1. AgBi₄F₁₃ (space group No. 82), O_{F}, Wyck. 2c, x/a = 0, y/b = 0.5, z/c = 0.25: r2SCAN with HSE06 band edges (remark: further charges may be stable) full width at half maximum of the emission band at 300 K for electron capture at charge 0 0.70 eV
2. LiMnO₄ (space group No. 63): r2SCAN shifted to the HSE06 gap calculated onset–gap separation (E_onset − E_gap) 0.08 eV, lowest photon energy with direct absorption coefficient α_dir ≥ 10 μm⁻¹ 2.97 eV, direct absorption coefficient at 589 nm 0.00 per μm, photovoltaic efficiency limit of a 0.5 μm film from direct optical transitions 8.2 %
3. Sr₂MgS₃ (space group No. 194): r2SCAN+rVV10 calculated band gap 2.72 eV
4. BaNd2CoO5 (space group Immm), (013) surface, ending in CoO over O, from the bulk band edges: HSE06 hybrid DFT (remark: 4f levels left out) E_vac − E_VBM 4.76 eV
5. TaW₃V₄Ge₄ (space group No. 107): DFT (PBEsol) ΔH_f -0.11 eV atom⁻¹
6. Sr₂BN₂F (space group No. 62), at T = 300 K: r2SCAN meta-GGA frequency at 50% cumulative lattice thermal conductivity for 100 nm grains 65 cm^-1, frequency at 90% cumulative lattice thermal conductivity for 100 nm grains 148 cm^-1
7. Sr2WO4S (space group P-1): r2SCAN meta-GGA mean atomic volume 18.1 Å³ per atom
8. NiRuIr₄ (space group No. 47), 193Ir Mössbauer spectrum: r2SCAN meta-GGA ⟨δ⟩ relative to Ir metal 0.51 mm/s
9. MnFe2Ge2 (space group Pmma): r2SCAN meta-GGA magnetic moment per atom 0.00 μB per atom
10. In₄AlP₄Sb (space group No. 44), P = 2 GPa: r2SCAN meta-GGA (remark: doubtful) m_h* (harmonic average over directions) 0.207 m_0
11. CuZr₂Sb₃ (space group No. 115), ε_biax = +2% in the (001) plane: r2SCAN+rVV10 mean atomic volume 22.5 Å³ per atom; vs measured: unstrained CuZr2Sb3 (P-4m2): volume 22.51 Å³/atom (diffraction)
12. KGdMo2O8 (space group P-1): r2SCAN meta-GGA √⟨u_a²⟩ of Mo at 298 K 0.084 Å, root mean square displacement (RMSD) of Mo along the crystallographic b axis at 298 K 0.090 Å, √⟨u_c²⟩ of Mo at 298 K 0.093 Å, √⟨u_a²⟩ of O at 298 K 0.110 Å, root mean square displacement (RMSD) of O along the crystallographic b axis at 298 K 0.111 Å, √⟨u_c²⟩ of O at 298 K 0.117 Å
13. Ca3Zr2O7 (space group Cmcm): r2SCAN meta-GGA effective mass of holes in the c direction 2.1 m_0, b-axis hole mass m_h,b 2.8 m_0, m_h* (∥ a) 5.5 m_0
14. LaZnSbO (space group P4/nmm): r2SCAN meta-GGA ρ 6.62 g/cm3, decomposition energy ΔE_d (compound minus competing phases) -70 meV per atom, atomisation energy per atom 4.64 eV atom⁻¹
15. Sr₆Sn₂O (space group No. 14): r2SCAN meta-GGA calculated band gap 0.28 eV
16. ordered Mg₀.₄Zn₀.₆Se (space group No. 139): DFT (PBEsol) wavenumber of the lowest-lying optical phonon at the Brillouin zone centre (negative if imaginary) 35.42 cm^-1